{"formula": "HfSbTe", "sg": "Immm", "case": "wavelength: 633, thickness: 10", "xc": "r2SCAN+D4, for the best-conducting or the mean polarisation", "Epl of the lowest plasmon mode (best-conducting or average polarization) [eV]": 18.39}
{"formula": "Mn₂NiCuAs₂", "sg": "No. 115", "xc": "r2SCAN", "mass density [g/cm³]": 6.79, "E_compound − E_competing phases [meV per atom]": 59, "atomization energy per atom [eV per atom]": 3.75, "DOS at EF [per eV per atom]": 0.18}
{"formula": "rock-salt tantalum(IV) carbide", "sg": "No. 225", "case": "15 GPa", "xc": "PBEsol", "volume per atom [Å^3/atom]": 10.5, "measured": "TaC (Fm-3m) at ambient pressure: volume 11.04 Å³/atom (diffraction)"}
{"formula": "zircon-type lutetium(III) phosphate", "xc": "PBE", "volume per atom [Å^3/atom]": 11.8, "measured": "volume 11.44 Å³/atom (298 K, diffraction)"}
{"formula": "rock-salt ScP", "sg": "Fm-3m", "xc": "PBEsol", "Poisson's ratio (Hill)": 0.235, "polycrystalline longitudinal sound velocity [km s⁻¹]": 7.470, "speed of sound (shear waves, polycrystal) [km s⁻¹]": 4.395, "Debye temperature from elastic constants [K]": 552.0}
{"formula": "alpha-platinic oxide", "sg": "No. 164", "case": "freestanding sheet, 1 layer thick", "xc": "rev-vdW-DF2", "energy of cleavage [J m-2]": 0.37}
{"formula": "KLiHfS3", "sg": "Cmcm", "xc": "r2SCAN+rVV10", "E_form [eV per atom]": -1.73}
{"formula": "CdCl₂ (cadmium dichloride)", "sg": "No. 166", "case": "freestanding sheet, 1 layer thick", "xc": "rev-vdW-DF2", "energy of cleavage [J m-2]": 0.19}
{"formula": "Cr₃CAs", "sg": "No. 140", "xc": "r2SCAN", "mass density [g/cm³]": 6.77, "E_compound − E_competing phases [meV per atom]": 91, "atomization energy per atom [eV per atom]": 4.26, "DOS at EF [per eV per atom]": 0.73}
{"formula": "LaPt₂P₂", "sg": "No. 129", "xc": "r2SCAN", "E_form [eV per atom]": -1.14}
{"formula": "Ti2AlN", "sg": "P63/mmc", "case": "+1% biaxial strain in the (0001) plane", "xc": "r2SCAN", "intrinsic resistivity at 300 K [μΩ·cm]": 18.2, "measured": "unstrained Ti2AlN (P63/mmc): resistivity 25 μΩ cm (ceramic)"}
{"formula": "Te", "sg": "R-3m", "xc": "r2SCAN+rVV10", "E_form [eV per atom]": 0.06, "measured": "Te (amorphous): formation enthalpy 2.7 kcal/mol (298 K, amorphous precipitate)"}
{"formula": "NaHF₂ (sodium hydrogen fluoride)", "sg": "No. 166", "xc": "PBE", "E_form [eV per atom]": -2.25, "measured": "formation enthalpy -2.3845 eV/atom (298 K)"}
{"formula": "Pt₅Al₃", "sg": "No. 65", "xc": "PBE", "E_form [eV per atom]": -0.90, "measured": "Pt5Al3 (Pbam): formation enthalpy -704 kJ/mol (quoted from the de Boer and Pretorius compilations)"}
{"formula": "AlBSb₂", "sg": "No. 160", "case": "(112̄0) face, 6.0 Å thick film", "xc": "PBEsol", "surface energy per unit area [J m-2]": 0.44}
{"formula": "HfPdSb", "sg": "Pnma", "xc": "r2SCAN", "width of the hyperbolic energy window [eV]": 0.00, "C* value in CIELAB colour space": 2, "L*": 74, "a* value": 1, "CIELAB yellow-blue coordinate b*": 2, "lowest principal plasma energy [eV]": 2.10}
{"formula": "Pd3P2S8", "sg": "P-3m1", "xc": "PBE", "volume per atom [Å^3/atom]": 26.7, "measured": "volume 22.54 Å³/atom (diffraction)"}
{"formula": "Ti₁₅Ga₂Sn₃", "sg": "No. 8", "xc": "PBE", "modulus of elasticity in shear [GPa]": 31, "E [GPa]": 84}
{"formula": "inverse perovskite rubidium auride oxide", "xc": "r2SCAN with spin-orbit coupling", "valley splitting Δv of the valence band edge at the r²SCAN level [meV]": 0.000}
{"formula": "NpRh₂Sb₂", "sg": "No. 139", "xc": "PBE", "mass density [g/cm³]": 10.72, "E_compound − E_competing phases [meV per atom]": 137, "atomization energy per atom [eV per atom]": 4.71, "DOS at EF [per eV per atom]": 1.56}
{"formula": "NaCl-type barium monosulfide", "xc": "PBE", "volume per atom [Å^3/atom]": 33.4, "measured": "volume 32.58 Å³/atom (diffraction)"}
{"formula": "LiSbS2", "sg": "C2/c", "xc": "r2SCAN+rVV10", "m*_DOS,e [m_e]": 0.85, "smallest principal value of the conduction-band effective mass tensor [m_e]": 0.12, "heaviest principal electron mass [m_e]": 1.95, "interband spacing to the next-higher band at the electron band edge [eV]": 0.21, "hole density-of-states effective mass [m_e]": 0.24, "minimum eigenvalue of the hole effective-mass tensor [m_e]": 0.13}
{"formula": "IrPt₃", "sg": "No. 221", "xc": "PBEsol", "DOS within ~0.4 eV of EF [states/eV per atom]": 1.406, "polycrystalline shear modulus in the Voigt-Reuss-Hill approximation [GPa]": 110.3, "Young's modulus E in the Hill approximation [GPa]": 296.3, "highest Gamma-point phonon wavenumber of the calculated cell [cm^-1]": 196.6, "mixing energy relative to Pt and Ir in the Fm3̄m structure [meV per atom]": 77.31, "Poisson's ratio (Hill)": 0.343}
{"formula": "Sc₂Pt₂In", "sg": "No. 71", "xc": "r2SCAN", "mass density [g/cm³]": 10.23, "E_compound − E_competing phases [meV per atom]": 77, "atomization energy per atom [eV per atom]": 5.43, "DOS at EF [per eV per atom]": 0.46}
{"formula": "In3P2As", "sg": "I-4m2", "xc": "PBEsol", "lowest optical phonon frequency at Γ (imaginary shown as negative) [cm^-1]": 54.13, "directionally averaged lattice thermal conductivity κL at 300 K [W/(m·K)]": 32.12, "κph(300 K) perpendicular to the c axis [W/(m·K)]": 35.49, "κl,avg (300 K, no isotope scattering) [W/(m·K)]": 32.24}
{"formula": "MnSb₂Te₄ (manganese antimony telluride)", "sg": "No. 166", "xc": "r2SCAN+rVV10", "maximum atomic magnetic moment μ_max [μB]": 4.42, "saturation magnetic polarisation Js [T]": 0.00, "energy gain of the FM state over the most stable alternative spin configuration [meV per magnetic atom]": -5}
{"formula": "Th₂Ru₃Ga", "sg": "No. 166", "xc": "r2SCAN", "mass density [g/cm³]": 12.31, "atomization energy per atom [eV per atom]": 6.08, "DOS at EF [per eV per atom]": 0.862}
{"formula": "UIr₃B₂", "sg": "No. 191", "xc": "r2SCAN", "r.m.s. velocity on the Fermi surface [10⁵ m/s]": 4.83}
{"formula": "TiCuAl", "sg": "I4mm", "xc": "EAM (force field)", "remark": "doubtful: it relaxed to a cell whose proportions differ from the given one's by over 8%", "polycrystalline shear modulus in the Voigt-Reuss-Hill approximation [GPa]": 33.59, "Young's modulus E in the Hill approximation [GPa]": 88.33, "single-crystal elastic constant C11 [GPa]": 141.2, "single-crystal elastic constant C12 [GPa]": 43.62, "single-crystal elastic constant C13 [GPa]": 69.10, "single-crystal elastic constant C33 [GPa]": 83.67}
{"formula": "zinc-blende GaAs", "sg": "F-43m", "xc": "r2SCAN", "volume per atom [Å^3/atom]": 22.9, "measured": "volume 22.59 Å³/atom (diffraction)"}
{"formula": "3C-carborundum", "case": "-2% [110] uniaxial strain", "xc": "PBEsol", "volume per atom [Å^3/atom]": 10.2, "measured": "unstrained SiC (F-43m): volume 10.35 Å³/atom (diffraction)"}
{"formula": "YbSn3", "sg": "Pm-3m", "xc": "linear response in PBEsol", "electron-phonon coupling constant λ": 0.20}